DFT results

## rhombohedral Na₄Np₃ZrS₈ (space group No. 166)
r2SCAN results
magnetic moment: 0.0 Bohr magnetons per atom

## orthorhombic Ca₅Pt₂Au₂ (space group No. 64)
r2SCAN results
resistivity × MFP, worst axis: 28.2 ×10⁻¹⁶ Ω m²

## Mg3NiCu2 (space group Cmmm)
r2SCAN results
bulk modulus B0: 83 GPa

## rhombohedral Li₂NbBr₆ (space group No. 148)
r2SCAN+rVV10 results
in-plane (ab) electron effective mass: 1.9 m0
conduction-band effective mass along c: 9.5 m0

## cubic Y₂O₃ (space group No. 206), N on the O site next to the H interstitial
r2SCAN results
metastable transition level ε(2+/3+) measured from the VBM: 0.45 eV
metastable transition level ε(1+/2+) measured from the VBM: 0.34 eV
metastable transition level ε(0/1+) measured from the VBM: 0.45 eV
metastable transition level ε(1-/0) measured from the VBM: 4.64 eV
metastable transition level ε(2-/1-) measured from the VBM: 2.79 eV

## orthorhombic SrCaMg₄Ga₂Sn₂ (space group No. 38)
BEEF-vdW results
calculated electronic band gap: 0.0 eV

## MgAu2 (space group I4/mmm)
r2SCAN results
elastic stiffness C11: 107 GPa
elastic stiffness C12: 102 GPa
elastic stiffness C13: 103 GPa
elastic stiffness C33: 169 GPa
elastic stiffness C44: 45.3 GPa
elastic stiffness C66: 57.1 GPa

## TiPdB (space group Cmcm)
r2SCAN results
Ti 3d partial density of states at the Fermi level per eV per Ti atom: 0.73
Pd 4d partial density of states at the Fermi level per eV per Pd atom: 0.28
B 2p partial density of states at the Fermi level per eV per B atom: 0.13

## monoclinic Li₂Mg₃Cl₈ (space group No. 12)
a hybrid's calculation of manganese's light (HSE06 ΔSCF on r2SCAN+U's structure, scaled to measurement) results
luminescence energy of divalent manganese: 1.871 eV

## Sc5Sn (space group Cmmm)
r2SCAN results
real relative permittivity (n² − k²) at 633 nm: -1.4
imaginary part of the dielectric function at 633 nm: 15

## orthorhombic VS₂ (space group No. 42)
r2SCAN+rVV10 results
cell volume per atom: 18 Å³ per atom

## orthorhombic RbSrCl₃ (space group No. 62), CB electrons
r2SCAN + SOC results
Seebeck coefficient S at T = 300 K and doping concentration 1e+18 cm⁻³: -383 μV/K
Seebeck coefficient S at T = 300 K and doping concentration 1e+19 cm⁻³: -195 μV/K
Seebeck coefficient S at T = 300 K and doping concentration 1e+20 cm⁻³: -59 μV/K

## orthorhombic Ra₄SeS₃ (space group No. 65)
r2SCAN+rVV10 results
ΔE(VB1–VB2): 0.00 eV

## Ba2BiSb2 (space group Immm)
r2SCAN+rVV10 results
cell volume per atom: 37 Å³ per atom
observed: volume 36.55 Å³/atom (293 K, diffraction)

## La2CoCuO6 (space group R-3), (11-20) surface, 8.2 Å film
r2SCAN results
remark: doubtful
average nearest-neighbor distance ⟨dNN⟩: 1.962 Å
slab thickness d between the centres of the outermost atoms: 7.522 Å
shortest interatomic distance: 1.728 Å

## orthorhombic Ti₂TaNb (space group No. 63)
r2SCAN results
absorption cross section per unit volume of a small sphere in water from 400 to 700 nm: 16 μm²/μm³
absorption cross section per unit volume of a small sphere in water from 700 to 1350 nm: 4.7 μm²/μm³

## KScPuCl6 (space group P-31c)
HSE06 results
calculated electronic band gap: 1.1 eV

## orthorhombic EuIrGe₂ (space group No. 63)
r2SCAN results
remark: without LO-TO splitting
top zone-centre optical mode: 254 1/cm

## RuTl3H6 (space group R-3m)
r2SCAN results
ρ: 8.36 g/cm^3
E_compound − E_competing phases: 228 meV/atom
cohesive energy per atom: 2.43 eV per atom
total DOS at the Fermi energy: 0.19 per eV per atom

## trigonal Hf₂ZrC₂N (space group No. 164), (112̄0) surface, 6.5 Å film
HSE06 results
calculated electronic band gap: 0.0 eV

## Sr3Ag2Zn2Sb4 (space group P-3m1)
PET-OMAD-S (machine-learned potential) results
cell volume per atom: 27 Å³ per atom

## trigonal LaAu₂InO₄ (space group No. 164)
SevenNet-0 (machine-learned potential) results
bulk modulus B0: 89 GPa

## tetragonal Ti₃CrRu₄ (space group No. 123), (110) surface, 8.6 Å film
PBEsol results
magnetic moment: 0.2 Bohr magnetons per atom

## orthorhombic La₆ScAg₅ (space group No. 65)
r2SCAN results
shear modulus G: 15.8 GPa
E: 42.9 GPa
Poisson ratio: 0.35
ρ: 6.95 g/cm^3
modulus of hydrostatic compression: 49.3 GPa
universal anisotropy index A^U: 0.44

## tetragonal La₂ScSnC (space group No. 123)
r2SCAN results
elastic stiffness C11: 148 GPa
elastic stiffness C12: 23.0 GPa
elastic stiffness C13: 44.4 GPa
elastic stiffness C33: 152 GPa
elastic stiffness C44: 55.5 GPa
elastic stiffness C66: 26.1 GPa

## 1T-NbTe2 (space group P-3m1)
r2SCAN+rVV10 results
Fermi-level density of states: 0.57 per eV per atom

## orthorhombic PtF₄ (space group No. 43)
r2SCAN results
relative change in cell parameter a (%) for a relative volume change of 1%: 0.18
percent change in lattice parameter b per 1% change in volume: 0.00
percent change in lattice parameter c per 1% change in volume: 0.82

## IrAu3 (space group I4/mmm)
HSE06 results
density of states within about 0.2 eV of the Fermi energy: 0.608 states/eV per atom
Fermi-surface average of vF: 3.286 10⁵ m/s

## orthorhombic HfTiO₄ (space group No. 18)
r2SCAN results
dimensionless Fröhlich coupling strength for electrons: 5.09
mean energy of the longitudinal polar phonons: 83 meV

## Fm-3m Ag(111) on R-3m Ba3P2O8(0001)
r2SCAN+rVV10 with HSE06 band edges results
remark: this method failed a lab check: a barrier's change between two metals on one substrate
n-type barrier height: 4.67 eV
p-type barrier height: 2.39 eV

## tetragonal CaScAuZn (space group No. 99)
r2SCAN results
L* value: 75
CIELAB a*: 5
color parameter b*: 7
C*ab: 8

## trigonal Ge₃SiO₈ (space group No. 154)
r2SCAN results
electron-phonon contribution to the band gap temperature coefficient at 300 K (fixed lattice): -1.17 meV/K
electron-phonon zero-point renormalization of the band gap (fixed lattice): -682 meV
fixed-lattice el-ph ΔEg(300 K) including ZPR: -906 meV